Calculated properties

Q: What does TASK give for In4P3Sb (I-42m)?
A: The electron effective mass is 0.08 m_e.

Task: estimate the DFT (r2SCAN) result for intermetallic Sr2CaMg9 (R-3m).
Answer: average volume per atom 29 Å³/atom

Task: estimate the DFT (r2SCAN) result for Fe7Pt (Im-3m).
Answer: density of states within about 0.2 eV of the Fermi energy 0.422 states/eV per atom, spin polarisation in the vicinity of the Fermi level -38.74 % and maximum local spin moment 2.929 μB

Task: estimate the DFT (r2SCAN) result for BiCaFO2 (P2_1/m).
Answer: C44 39.9 GPa, C55 15.6 GPa, C66 37.5 GPa, C15 -3.1 GPa, C25 -17.7 GPa and C35 -23.6 GPa

Q: What does DFT (r2SCAN) give for intermetallic ScFe12 (I4/mmm)?
A: The ρλ figure of merit along the worst transport axis is 18.3 ×10⁻¹⁶ Ω m² and the spin polarization of the current is 55 %.

Q: What does DFT (r2SCAN) give for Ag2AsBaGe (I4mm)?
A: The C11 is 106 GPa, the C12 is 32.5 GPa, the C13 is 44.5 GPa, the C33 is 93.8 GPa, the C44 is 39.0 GPa and the C66 is 27.1 GPa.

Q: What does QSGW with the vertex give for M'-YTaO4 (P2/c) (on the r2SCAN structure)?
A: The calculated minimum direct band gap is 7.49 eV.
In the lab, YTaO4 (C2/c) shows a band gap of 5.0 eV (transmittance).

Q: What does r²SCAN with HSE06 band edges give for a missing Hg atom (VHg) in magnesium mercury oxide Mg3HgO4 (Cmmm) (in equilibrium with the phases into which the crystal would decompose) (remark: further charges may be stable)?
A: The formation energy with the Fermi level at midgap is 0.39 eV.

Task: estimate the optB86b-vdW result for a neutral Ge vacancy (next to 2 C) in Ge2C (P21) (24-atom cell, Ge-rich) (remark: doubtful: it includes the strain energy of another functional's geometry).
Answer: ΔE_f 1.0 eV

Task: estimate the r²SCAN+rVV10 result for trigonal actinium oxide (0001) grown on trigonal SrMg2Bi2(0001).
Answer: interfacial work of separation 1.10 J/m2, shortest interatomic distance across the interface 2.00 Å and interface dipole potential -1.28 eV

Q: What does band alignment (HSE06, as a correction to r²SCAN+rVV10) give for the (0001) surface of CsTl3Mo2O8 (P-3m1) (against: GaAs) (remark: the crystal distorts in a learned potential)?
A: The HSE06 conduction band offset relative to GaAs for the most stable surface is 1.88 eV, the E_v(GaAs) − E_v (HSE06, lowest-energy facet) is 0.73 eV and the minimum band offset relative to GaAs (HSE06) is 0.73 eV.

Task: estimate the r²SCAN+rVV10 shifted to the HSE06 gap result for C4H5ON2I (P-1).
Answer: photon energy hν at the 1 per micron onset of direct absorption 4.86 eV, calculated excess of the optical onset over the energy gap 0.28 eV, photon energy hν at the 10 per micron onset of direct absorption 5.10 eV, α_dir(589 nm) 0.00 per μm and maximum theoretical PV efficiency for a 0.5-micrometer-thick absorber (direct absorption only) 0.0 %

Task: estimate the DFT (r2SCAN) result for intermetallic Ba2CaMg (P4/mmm).
Answer: energy above the ground-state hull 36 meV per atom, atomisation energy per atom 1.98 eV atom⁻¹ and ρ 2.91 g/cm^3

Task: estimate the DFT (r2SCAN) result for Ba(N3)2 (P21/m).
Answer: calculated minimum direct band gap 4.26 eV

Task: estimate the hybrid DFT (HSE06) result for the barium aluminum oxide (10-10) surface (P6_322) (Al2O-terminated, with 2 O beneath, from the bulk band edges).
Answer: conduction band minimum below the vacuum level 2.1 eV

Q: What does r²SCAN+rVV10 give for Sr(ClO4)2·4H2O (P-1)?
A: The energy above the ground-state hull is 33 meV per atom, the atomisation energy per atom is 3.44 eV atom⁻¹ and the ρ is 2.48 g/cm^3.

Q: What does r²SCAN+rVV10 give for the cesium strontium uranium selenide Cs2SrU3Se8 (R3m)?
A: The average volume per atom is 40 Å³/atom.

Task: estimate the r²SCAN+rVV10 result for the barium magnesium selenide BaMgSe2 (Pnma).
Answer: shortest Mg–Se distance 2.59 Å and shortest Ba–Se distance 3.23 Å

Task: estimate the r²SCAN+U result for Rb4UBr7 (C2/m).
Answer: total magnetic moment per atom 0.2 μ_B/atom

Q: What does hybrid DFT (HSE06) give for a neutral missing Ti atom (VTi) in intermetallic Ti2ZnSn (P4/mmm) (32-atom cell, from the pure elements) (remark: doubtful: it includes the strain energy of another functional's geometry)?
A: The ΔE_f is 1.6 eV.

Task: estimate the PBEsol+DMFT at 600 K with a fixed double counting result for Ni2Cu (Immm) (double counting: fixed, bands: pbesol, kelvin: 600).
Answer: magnetic-ion contribution to the states at the poorer edge of the DMFT gap (0 if there is no gap or a wide band sets it) 0.00 %

Q: What does DFT (r2SCAN) give for VPd6Zn (P4/mmm)?
A: The average volume per atom is 14 Å³/atom.

Q: What does DFT (LDA) give for α-plumbous oxide (P4/nmm)?
A: The wavenumber of the lowest-lying optical phonon at the Brillouin zone centre (negative if imaginary) is 86.31 1/cm.

Q: What does PET-OMat-S+D3(BJ) (machine-learned potential) give for Cd2Pb2SnS5 (R3m)?
A: The average volume per atom is 23 Å³/atom.

Task: estimate the Boltzmann equation in PET-MAD, on a structure that the potential relaxed and DFT didn't result for Ga2GeN4Zn (I-42m) (temperature: 300).
Answer: proportion of lattice thermal conductivity due to interband phonon tunnelling at 300 K (Boltzmann transport, machine-learned interatomic potential) 0.32 %, relative weight of the four-phonon channel in the scattering of phonons that carry heat, from MLIP-based Boltzmann transport at 300 K 3.4 %, MLIP-BTE mean free path Λ_50 at 50% thermal conductivity accumulation at 300 K 333.3 nm, phonon thermal conductivity along a at 300 K from the BTE with MLIP force constants 90.16 W m-1 K-1, lattice contribution to the thermal conductivity along b at 300 K (Boltzmann transport, ML interatomic potential) 90.16 W m-1 K-1 and MLIP-based BTE lattice thermal conductivity along c at 300 K 92.06 W m-1 K-1

Task: estimate the r²SCAN+rVV10 result for Fm-3m Au(111) on P-3m1 La2O2Se(01-11).
Answer: shortest interatomic distance across the interface 2.53 Å and interface dipole potential 1.60 eV

Q: What does DFT (r2SCAN) give for a vacancy–C defect pair (VB–CN) in boron nitride (F-43m) (remark: C_N–v_B(-3) may not be converged; C_N–v_B can rearrange into a lower defect)?
A: The E_bind (energy released on pairing) for C(N)[-] + v(B)[2-] → (C(N)–v(B))[3-] is -0.90 eV.

Task: estimate the r²SCAN+SOC result for InOCl (Pmmn).
Answer: valence-band spin splitting 0.00 meV, valence-band spin-splitting coefficient α 0.00 eV Å, conduction-band spin splitting Δ_c 0.00 meV and conduction-band spin-splitting coefficient α 0.00 eV Å

Task: estimate the DFT (r2SCAN) result for the 121Sb Mössbauer spectrum of Sc2SbP (R-3m).
Answer: Sb isomer shift relative to InSb 1.09 mm/s, eQV_zz(Sb) 1.81 mm/s, electric field gradient (EFG) V_zz at antimony nuclei -4.14 ×10²¹ V/m² and EFG asymmetry parameter η at the Sb site 0.00

Q: What does DFT (r2SCAN) give for intermetallic Zr4CuAl (I422)?
A: The unscreened Drude plasma energy is 2.31 eV, the minimum unscreened ħω_p over polarizations is 2.20 eV, the energy of the lowest plasmon mode is 15.80 eV, the negative of the ratio of the real to the imaginary part of the permittivity at 633 nm is 0.22, the percentage of solar radiation absorbed by an opaque slab is 36 % and the fraction of daylight transmitted by a 10-nm-thick film is 20 %.

Q: What does DFT (r2SCAN) give for the manganese ruthenium nitride Mn2RuN (R3m)?
A: The slope of ln(magnetic moment) vs. ln(volume) is 1.43 and the bulk modulus is 167 GPa.

Task: estimate the DFT (r2SCAN) result for HfTiNb2C4 (P2/m).
Answer: shortest Nb–C distance 2.22 Å, shortest Ti–C distance 2.23 Å and shortest Hf–C distance 2.26 Å